Simulation summary

crystal	symmetry	system	functional	remark	result	experimental value
intermetallic Ir$_3$Co	I4/mmm, no. 139	-1% axial strain in the [001] direction	HSE12s	-	computed bandgap energy 0.0 eV	-
HfV$_3$CN$_3$	Amm2, no. 38	cell parameters taken from HfNb$_3$CN$_3$	PBEsol	-	mean density of states in a window of roughly ±0.2 eV centred on E$_F$ 0.495 states/eV per atom	-
Ga2S2Te	I41md	-	MS0	-	mean atomic volume 26 Å3/atom	-
intermetallic K$_2$Na$_3$Pb	R-3m, no. 166	-	r²SCAN	-	interband ε$_2$ at 0.5 eV 6.1; interband ε$_2$ at 0.75 eV 20; interband ε$_2$ at 1 eV 23; interband ε$_2$ at 1.25 eV 18; interband ε$_2$ at 1.5 eV 21; interband ε$_2$ at 2 eV 8.7	-
Mg$_2$GeO$_4$	Fd-3m, no. 227	substitutional Gd on the Mg site	HSE06	further charges may be stable; 4f levels left out	E(+/0) - E$_{VBM}$ 5.15 eV; E$_{CBM}$ - E(+/0) 0.07 eV	-
P-4m2 Si$_3$Ge(112) [diamond structure (110)] deposited on P-4m2 Ga$_2$AsP(100) [zincblende (110)], lattice match 2	-	-	r2SCAN+rVV10	-	work of separation 2.61 J/m2; smallest atom-to-atom distance between the two slabs 2.29 Å; dipole at the interface 0.13 eV	-
Ba$_2$OTe	P4/nmm, no. 129	Te vacancy	r2SCAN+rVV10 with HSE06 band edges	-	luminescence band width at 300 K for capture of a hole by the defect with charge +1 0.38 eV	-
intermetallic Ca$_2$La$_2$Co	P4/mmm, no. 123	-	r²SCAN	-	mean Bader basin volume V$_{Bader}$ of Ca 27.3 Å^3; mean Bader basin volume V$_{Bader}$ of La 40.8 Å^3; mean Bader basin volume V$_{Bader}$ of Co 35.3 Å^3	-
intermetallic Sc$_4$RhCu$_2$In	R-3m, no. 166	under an applied pressure of 16 GPa	r²SCAN	-	a 4.504 Å; length of lattice vector c 22.11 Å; calculated density 6.728 g cm⁻³; mean nearest-neighbour (NN) spacing 2.668 Å; d$_{min}$(Rh–first shell) 2.584 Å; longest center-to-vertex distance in the Rh coordination polyhedron 2.717 Å	-
intermetallic Hf$_4$PtZn	P4/mmm, no. 123	-	r²SCAN	-	mean atomic volume 19 Å3/atom	-
Ag2GeS3	Imm2	-	r²SCAN	-	bulk modulus B$_0$ 58 GPa	-
Li4MgSeO6	C2	-	r²SCAN	-	number of 4p electrons per selenium atom in filled states 1.4; Se 4p-band center vs. VBM (occupied states) -5.81 eV; number of 2p electrons per oxygen atom in filled states 5.2; O 2p-band center vs. VBM (occupied states) -2.08 eV	-
2H-WSe2	P63/mmc	at 300 K	r2SCAN+rVV10	-	a-axis phonon thermal conductivity κ$_{ph}$ 58 W/mK; lattice thermal conductivity κ$_l$ in the b direction 58 W/mK; κ$_L$ along c 2.6 W/mK	thermal conductivity = 40 W/(m K) (in the basal plane, 295 K, time-domain thermoreflectance), thermal conductivity = 2.45 W/(m K) (along c, 295 K, time-domain thermoreflectance)
Ba(O2)3	C2/c	-	r²SCAN	-	m$_e$* (DOS) 11 mₑ; electron effective density of states (Nc) at 300 K 9.4e+20 per cm³; energy separation to the next conduction band of the same spin 0.43 eV; m$_h$* 5.1 mₑ; density-of-states mass m$_d$* for holes 5.7 mₑ; effective density of states in the valence band at 300 K 3.5e+20 per cm³	-
K$_2$SnSb$_2$Se$_6$	P-3, no. 147	-	r2SCAN+rVV10	-	energy above the hull (EAH) 8 meV atom⁻¹; cohesive energy 3.17 eV atom⁻¹; calculated density 4.56 g cm⁻³; heat of formation with spin-orbit effects included -0.705 eV atom⁻¹	-
bismuth tantalum telluride (BiTaTe$_2$)	P1, no. 1	-	r2SCAN+rVV10	-	number of 5s electrons per tellurium atom in filled states 1.8; tellurium 5s band centre (filled states only, Fermi level at zero) -11.86 eV; number of 5p electrons per tellurium atom in filled states 4.2; tellurium 5p band centre (filled states only, Fermi level at zero) -3.52 eV	-
yttrium scandium rhodium silicide (Y$_3$Sc$_3$RhSi$_2$)	Amm2, no. 38	-	r²SCAN	-	energy above the hull (EAH) 11 meV atom⁻¹; cohesive energy 5.08 eV atom⁻¹; calculated density 4.57 g cm⁻³	-
Ba2Mn3Sb2O2	I4/mmm	(103) surface, ending in BaMn over Sb2O and, on the other side, ending in MnO over BaMn	r²SCAN	-	mean E$_{surf}$ 0.70 J/m2; average of the principal surface stresses (mean of both faces, tension positive) 0.3 N/m	-
Pt3Ge	Cmcm	-	r²SCAN	-	mean atomic volume 16 Å3/atom	-
Mn3FeTe6	R3	-	r²SCAN	-	saturation magnetisation μ_0M_s 0.32 T; electron spin polarisation at ε$_F$ 71 %	-
potassium magnesium protactinium telluride (KMgPaTe$_3$)	P2$_1$/m, no. 11	-	r2SCAN+rVV10	-	formation energy -1.1 eV atom⁻¹	-
intermetallic Sc$_6$Rh$_7$Al$_{16}$	Fm-3m, no. 225	-	PBEsol+DMFT at 600 K with a fixed double counting, paramagnetic	-	band gap of the paramagnetic state from DMFT 0.0 eV; DMFT mass renormalization 1.02; DMFT electronic specific heat coefficient per formula unit 33.5 mJ/(mol K²); largest equal-time local moment along one axis in DMFT 1.14 Bohr magnetons; largest long-lived local moment of the paramagnet along a single axis from dynamical mean-field theory 0.00 Bohr magnetons	-
cobalt platinum nickel silicide (CoPtNi$_2$Si$_4$)	I4mm, no. 107	-	optB88-vdW	doubtful: it includes the strain energy of another functional's geometry	formation energy -0.2 eV atom⁻¹	-
P6$_3$/mcm Y$_5$Ge$_3$(10-10) deposited on Fd-3m La$_2$Hf$_2$O$_7$(110)	-	-	r2SCAN+rVV10	-	shortest nearest-neighbour distance across the interface 2.14 Å; interfacial dipole energy 0.86 eV	-